First-principles data

Cu2CdSiTe2Se2 (Fmm2), Al on Si's site, in the growth that favours it most / r2SCAN+rVV10 with HSE06 band edges / E_form (E_F at midgap) 0.25 eV
Co1 Cs3 I5 (Pnma, #62) / r2SCAN+U+rVV10 / effective electron mass in the b direction 18 m_e
In0.3125Al0.4375Ga0.25N/Ga0.8125In0.1875N heterojunction (substrate: ZnO(0001)) / HSE06 + SOC / theoretical E_g(In0.3125Al0.4375Ga0.25N) 2.770 eV / theoretical E_g(Ga0.8125In0.1875N) 2.402 eV
Fe1 Pt5 (Amm2, #38) / r2SCAN + SOC / magnetocrystalline anisotropy energy per unit volume 3.91 MJ/m³ / magnetic anisotropy ΔE 2.2 meV per magnetic atom / magnetocrystalline anisotropy field μ₀H_A 15 T / hardness parameter κ 3.27 / theoretical maximum energy product 91 kJ/m³ / net spin magnetization 0.68 T
CuTe2 (Pnnm) / HSE06 hybrid DFT / theoretical E_gap with SO coupling 0.00 eV [lab value: CuTe2 (Pa-3): band gap 0 eV (a metal, no gap)]
full-Heusler Sr2AuBi / r2SCAN+rVV10 shifted to the HSE06 gap / n_∞ 4.90 / clamped-ion dielectric permittivity ε(∞) 24.0 / index of refraction at 589 nm 3.85 / direct absorption onset at α = 1 μm⁻¹ 0.85 eV / theoretical blueshift of the absorption onset from the bandgap 0.21 eV / direct absorption onset at α = 10 μm⁻¹ 0.98 eV
RbSb (P212121) / rVV10 / mean atomic volume 43.0 A^3/atom [lab value: volume 42.17 Å³/atom (diffraction)]
ordered Hf0.75Ti0.25P (P3m1, #156) / r2SCAN meta-GGA / lattice constant a 3.629 Å / c-axis length 12.18 Å / calculated density 8.454 g/cm³ / average nearest-neighbor distance ⟨d_NN⟩ 2.550 Å
NaI(100) on TlSbTe2(10-14) / r2SCAN+rVV10 / ideal work of separation (W_sep) 0.389 J/m² / smallest cross-interface atomic separation 3.19 Å / interface dipole -0.147 eV
Ag2 Au1 Cu1 (P4mm, #99) / r2SCAN meta-GGA / DOS(E_F) 0.27 per eV per atom
Ag5 Cl8 Na3 (R-3m, #166) / r2SCAN meta-GGA / distance to the convex hull 6 meV per atom / atomization energy per atom 2.93 eV per atom / calculated density 4.28 g/cm³
ordered Sn0.625Si0.375 (Amm2, #38) / WC / theoretical E_g 0.00 eV
Cs3 K1 P4 Sn4 (P6_3mc, #186), (21-30)-oriented surface / r2SCAN meta-GGA (remark: perhaps lowered by a distortion) / surface energy γ 0.38 J/m²
Ga3 Ge4 In1 O14 (R-3m, #166) / MACE-MPA-0 (machine-learned potential) (remark: doubtful: the cell and its end members may not have kept one structure) / formation energy referenced to the Fd-3m phases of In2Ge2O7 and Ga2Ge2O7 -1.422 meV per atom
Au1 La1 P2 Zn1 (P3m1, #156) / r2SCAN meta-GGA / number of electrons in occupied 5d states per La atom 2.1 / number of electrons in occupied 4f states per La atom 0.2 / occupied La 4f band centre relative to the VBM -2.40 eV / number of electrons in occupied 5d states per Au atom 9.6 / occupied Au 5d band centre relative to the VBM -5.35 eV / number of electrons in occupied 3d states per Zn atom 10
Au1 Br6 Rb2 Sb1 (P1, #1) / r2SCAN+rVV10 / principal EFG component V_zz at the Sb site 3.66 ×10²¹ V/m² / EFG asymmetry parameter η at the Sb site 0.43 / Sb NQCC (absolute value) 48.1 MHz / highest pure quadrupole resonance frequency of antimony 13.9 MHz
Au1 In1 S1 (P2_1/c, #14), Cl(S), defect formation energy minimized over growth conditions / r2SCAN with HSE06 band edges (remark: further charges may be stable) / E_form (E_F at midgap) 0.50 eV
polonium (Pm-3m, #221) / r2SCAN+rVV10 / bulk elastic modulus 53 GPa
K1 Mg2 S4 Sc1 (P-3m1, #164), (01-13)-oriented surface / r2SCAN meta-GGA / surface energy γ 0.57 J/m²
Pd1 Re3 Ti4 (P4/mmm, #123) / r2SCAN meta-GGA / ΔE_f -0.54 eV per atom
Cr2W (Fmmm) / PBEsol+DMFT / largest paramagnetic-state d-shell local moment at long times 0.091 Bohr magnetons / maximum equal-time d-shell moment 1.899 Bohr magnetons / quasi-particle mass in units of the bare band mass 1.189
Al1 Ba2 Zn3 (Cm, #8) / r2SCAN meta-GGA / barium 5d density of states at the Fermi energy per eV per barium atom 1.06 / zinc 3d density of states at the Fermi energy per eV per zinc atom 0.008 / aluminum 3p density of states at the Fermi energy per eV per aluminum atom 0.71
ordered Hf0.75Zr0.25B (Cm, #8) / MACE-MPA-0 (machine-learned potential) / ΔE_f -0.74 eV per atom
Hg3 S2 Te1 (Imm2, #44) / DFT-LDA / frequency of the lowest Γ-point optical mode (negative values denote imaginary frequencies) 20.81 1/cm